First-principles data

[r2SCAN+rVV10] C9H14AgN5S3 (P63/m) (remark: without LO-TO splitting): highest zone-center phonon = 3290 cm-1
[GFN1-xTB (tight binding)] Si5Ge (P3m1) (remark: without LO-TO splitting): highest zone-center phonon = 442 cm-1
[PBEsol] K2SrSnTe4 (I-42m), +0.75% uniaxial strain along [100] (remark: without LO-TO splitting): highest zone-center phonon = 175 cm-1
[r²SCAN] yttrium zirconate (P-1, #2) (remark: without LO-TO splitting): highest zone-center phonon = 814 cm-1
[r²SCAN] CuNaO (I4/mmm, #139) (remark: without LO-TO splitting): highest zone-center phonon = 605 cm-1
[rVV10] β-InSe (P63/mmc), +0.5% uniaxial strain along [11-20] (remark: without LO-TO splitting): highest zone-center phonon = 211 cm-1 [expt.: unstrained InSe (P63/mmc): highest zone-centre phonon 227 cm⁻¹ (micro-Raman at room temperature)]
[r²SCAN] Al9Rh2 (P21/c, #14) (remark: without LO-TO splitting): highest zone-center phonon = 447 cm-1
[PBEsol] CaMgY2 (P4/mmm, #123) (remark: without LO-TO splitting): highest zone-center phonon = 238 cm-1